Computed values

r²SCAN run on rhombohedral GaTi3B2 in R3m finished: formation energy = -0.67 eV/atom
r2SCAN+rVV10 run on MnFe2S4 in Fd-3m finished: volume = 18.0 Å³/atom
r²SCAN run on MnNi2As in Fm-3m finished: largest atomic moment = 3.76 μB, magnetisation = 1.05 T, size of the spin polarisation at Fermi level = 19 %, lead of parallel spins over the best other order = 62.3 meV per magnetic atom
PBEsol+DMFT at 600 K run on rhombohedral PdYO2 in R-3m, double counting: following, kelvin: 600 finished: magnetic ions' share of the states at the poorer edge of the gap by DMFT, taken as 0 if there is no gap or a wide band sets it = 0.0 %
LAK run on rhombohedral LaRbO2 in R-3m, at the lattice parameters of KLaO2 finished: calculated smallest direct gap = 3.775 eV
rigid-ion Morse (force field) run on alpha-quartz SiO2 in P3221 finished: lowest optical phonon at the zone centre (negative if imaginary) = 166.2 cm⁻¹
r2SCAN+rVV10 run on trigonal SnSi2Br4 in P-3m1 finished: density = 3.96 g/cm³, energy above competing phases = 85 meV/atom, cohesive energy = 3.31 eV/atom
PW91 run on wurtzite InN in P63mc, (11-20) surface, 3.5 Å film finished: surface electron affinity = 4.43 eV; vs expt.: InN (P63mc): surface electron affinity = 5.7 eV
HSE06 run on orthorhombic MoSrLiN3 in Pna21 finished: calculated band gap = 3.48 eV
HSEsol run on trigonal ordered Sc0.5In0.5N in P3m1, -3% (0001) biaxial strain finished: calculated smallest direct gap = 2.470 eV
r²SCAN run on tetragonal Ba2ClF3 in P4/nmm finished: density = 4.71 g/cm³, energy above competing phases = 2 meV/atom, cohesive energy = 5.24 eV/atom
HSE06 run on monoclinic CdMgP2O7 in P21/c finished: volume = 12.2 Å³/atom
r²SCAN run on orthorhombic ZrLa2S5 in Pbam finished: density = 4.78 g/cm³, energy above competing phases = 38 meV/atom, cohesive energy = 5.80 eV/atom; vs expt.: ZrLa2S5 (Pnma): density = 5.05 g/cm³
r2SCAN+rVV10 run on WO2F in Imma finished: density = 6.80 g/cm³, cohesive energy = 6.20 eV/atom, states at Fermi level = 0.264 per eV per atom
PBEsol run on LaYO3 in P3m1, at 3 GPa finished: volume = 14.3 Å³/atom
r²SCAN run on B2 AlCo in Pm-3m, P = 15 GPa finished: density of states within about 0.2 eV of the Fermi level = 0.311 states/eV per atom, mean Fermi velocity = 3.596 10⁵ m/s, Drude plasma energy (mean over directions) = 3.931 eV, resistivity times mean free path, ρλ (mean over directions) = 19.22 10⁻¹⁶ Ω m²
PBEsol run on ScAg2Ga in Fm-3m (remark: without LO-TO splitting) finished: highest zone-center phonon frequency = 219 cm-1
r2SCAN+U run on monoclinic Ti3F11 in C2 finished: calculated least direct gap = 1.54 eV
LDA run on defect chalcopyrite Al2HgSe4 finished: volume = 24.4 Å³/atom; vs expt.: volume = 24.99 Å³/atom (diffraction)
r²SCAN run on hexagonal Rh6CaP4 in P-6m2 finished: shear modulus = 60.5 GPa, Young's modulus = 166 GPa
r²SCAN run on cubic AlCuAg in F-43m finished: lowest optical phonon at the zone centre (negative if imaginary) = 168.7 cm⁻¹, electron-phonon coupling constant λ = 0.517, electrons' mean free path at 300 K = 11.80 nm
PBEsol run on YLi2B2C in I4/mmm finished: lowest optical phonon at the zone centre (negative if imaginary) = 152.5 cm⁻¹, resistivity from phonons at 300 K (in the basal plane) = 27.86 μΩ cm, resistivity from phonons at 300 K (along c) = 63.95 μΩ cm, electron-phonon coupling constant λ = 0.518, electrons' mean free path at 300 K = 5.513 nm
HSE06 run on CrOF in Pmn21 finished: calculated least direct gap = 3.91 eV
HSE06 run on PrFeO3 in Pnma finished: density = 6.78 g/cm³, energy above competing phases = -18 meV/atom; vs expt.: density = 6.79 g/cm³ (orthorhombic)